Task: give the experimental result for FeCo (Pm-3m, Z = 1, diffraction).
Answer: unit cell volume 23 Å³

Task: give the experimental result for NdSF (P4/nmm, 6 atoms per cell, X-ray diffraction).
Answer: unit cell volume 107 Å³

Task: give the experimental result for ThC (B1, Fm-3m, 8 atoms per cell).
Answer: unit cell volume 151 Å³

Task: give the experimental result for Nd2InGe2 (P4/mbm, 10 atoms per cell, diffraction).
Answer: unit cell volume 243 Å³